Bi2Cd3O6 in P-1 by HSE06 -> computed min. direct gap 2.67 eV
HfPtS₄ in #12, freestanding sheet, layer count 2 by PBE+D3(BJ) -> cleaving energy 0.31 J m-2
BiNbO₄ in #88 by HSE06 -> computed VBM–CBM gap 4.12 eV; vs lab value: BiNbO4 (Pnna): band gap = 3.08 eV (powder, diffuse reflectance)
Mo₂N in #136 by r2SCAN -> density of electronic states g(E) within roughly 0.2 eV on either side of the Fermi level 0.654 states/eV per atom, direction-averaged Drude plasma frequency 4.185 eV, basal-plane Drude plasma energy ħω_p 3.775 eV, c-axis Drude plasma frequency 4.903 eV, direction-averaged ρλ 11.62 10⁻¹⁶ Ω m², ab-plane ρ × λ 14.17 10⁻¹⁶ Ω m²
MnPb₈O in #12 by r2SCAN -> volumetric mass density 10.48 g cm⁻³, energy relative to competing phases 37 meV atom⁻¹, atomization energy per atom 3.20 eV per atom, electronic DOS g(EF) 0.41 per eV per atom
ErGa4 in Imma by PBEsol, quasi-harmonic to first order -> average linear thermal expansion coefficient at 300 K (PBEsol) 18.1 ×10⁻⁶ K⁻¹, average Grüneisen parameter at 300 K (PBEsol) 1.88, PBEsol thermal pressure coefficient at 300 K 4.21 MPa/K
LuAu₂ in #139 by LDA -> frequency of the lowest Γ-point optical mode (negative values denote imaginary frequencies) 94.29 1/cm
VPO₄·2H₂O in #14 by r²SCAN+U+rVV10 -> ΔEf -1.84 eV per atom
WMoB in P3m1, on the lattice of WMoC by PBEsol -> bulk resistivity at room temperature 10.7 micro-ohm cm
Re₂Rh₂Ir in #63 by r2SCAN -> incompressibility 358 GPa
Ba₂AuGa in #38 by r2SCAN -> ΔEf -0.59 eV per atom
CoMnSe₃ in #161 by r2SCAN -> maximum local magnetic moment 3.67 μB, magnetic polarization J 0.50 T, absolute value of the spin polarization at EF 91 %, lowest energy among non-FM spin configurations, referenced to FM 65 meV per magnetic atom